When tetragonal CsGeIBr$_2$ (P4/mmm) is calculated with r2SCAN+rVV10, the hull distance is 20 meV/atom, the cohesion energy is 2.97 eV per atom, the volumetric mass density is 4.59 g cm⁻³ and the formation enthalpy with spin-orbit coupling is -1.111 eV per atom.

We ran r2SCAN on trigonal CsNb$_{12}$C$_8$Se$_8$ (P$\bar{3}$m1) and found that its shear elastic modulus is 32 GPa and its E is 80 GPa.

We ran revM11 on rhombohedral ordered Cd$_{0.2}$Zn$_{0.8}$Se (R3m) (-0.75% (0001) biaxial strain) (remark: doubtful: the k-mesh, or the interpolation on it, may be too coarse) and found that its calculated E$_g$ is 7.65 eV. Measurements on Cd0.2Zn0.8Se (alloy, zincblende, F-43m) find a band gap of 2.37 eV (film, 300 K, spectroscopic ellipsometry).

We ran HSE06 + SOC on electrons in the conduction band of monoclinic SrB$_2$O$_4$ (P2$_1$/c) and found that its maximum PF/τ at 300 K is 8.7 ×10¹⁰ W/(m K² s), its maximum PF/τ at 600 K is 23 ×10¹⁰ W/(m K² s) and its maximum PF/τ at 900 K is 38 ×10¹⁰ W/(m K² s).